Simulation summary

| Crystal | Space group | System | measured | Method | Remark | Result |
|---|---|---|---|---|---|---|
| Cs2Rb3KBr6 | C2/m | - | - | r2SCAN+rVV10 shifted to the HSE06 gap | - | E_onset (direct absorption, α = 1/μm) 5.53 eV; calculated absorption onset relative to the band gap 0.02 eV; E_onset (direct absorption, α = 10/μm) 6.35 eV; 589 nm absorption coefficient due to k-conserving transitions 0.00 per μm; η_max of an ideal 0.5 μm thick solar cell (direct transitions only) 0.0 % |
| Ni2Rh2IrPt2 | C2/m | - | - | DFT-r2SCAN | - | elastic stiffness C46 5.8 GPa |
| ScNb2Pt9 | P4/mmm | - | - | DFT-r2SCAN | - | Im ε_inter at ħω = 3 eV 34; Im ε_inter at ħω = 5 eV 8.3 |
| TmTe | P63/mmc | - | - | DFT-r2SCAN | - | heat of formation -1.43 eV per atom |
| IrNi8 | I4/mmm | - | - | HSEsol | - | calculated band gap 0.00 eV |
| ordered MnSe1.5S0.5 | Pm | - | - | r2SCAN+rVV10 | - | elastic stiffness C46 -6.0 GPa |
| BaY2Mg2C3 | P-1 | - | - | DFT-r2SCAN | - | heat of formation -0.27 eV per atom |
| SrNi2F6 | P-31m | (10-10)-oriented surface, terminated by a half layer of SrF2, with Ni beneath, from the bulk band edges | - | r2SCAN+U | - | CBM depth below vacuum 1.85 eV |
| Ti3Zn | Pm-3n | - | - | DFT-r2SCAN | - | minimum Ti–Ti interatomic distance 2.52 Å; minimum Ti–Zn interatomic distance 2.82 Å |
| RbTlAu2I4 | I222 | (010)-oriented surface, t_film = 12.8 Å | - | DFT-r2SCAN | - | surface energy 0.09 J m-2 |
| Ta2Si | I4/mcm | - | formation enthalpy -126.4 kJ/mol (tetragonal) | AM05 | doubtful: it includes the strain energy of another functional's geometry | heat of formation -0.63 eV per atom |
| Sc2CuSn6 | Cmmm | - | - | DFT-r2SCAN | - | Sn 5p PDOS per atom integrated over occupied states 2.7; centre of gravity of the occupied Sn 5p states with respect to the Fermi energy -3.31 eV |
| Li2ZnSnSe4 | Pc | Zn on Sn's site | - | r2SCAN with HSE06 band edges | further charges may be stable | no. of unpaired e⁻ (charge +2) 0.00; no. of unpaired e⁻ (charge 0) 0.00; no. of unpaired e⁻ (charge -1) 1; no. of unpaired e⁻ (charge -2) 0.00 |
| rhombohedral Ni3C(10-14)/cubic ZnS(110) Schottky contact | - | - | - | r2SCAN+rVV10 with HSE06 band edges | this method failed a lab check: a barrier's change between two metals on one substrate | n-SBH 1.61 eV; p-SBH 1.79 eV |
| lanthanum orthoferrite (LaFeO3) | - | - | ordered moment 4.65 μB (for Fe, 43 K, neutron powder diffraction) | DFT-r2SCAN | - | μ_spin(Fe) 3.80 Bohr magnetons |
| Sr2Bi | I4/mmm | - | volume 36.98 Å³/atom (diffraction) | DFT-r2SCAN | - | volume per atom 39.5 Å³ per atom |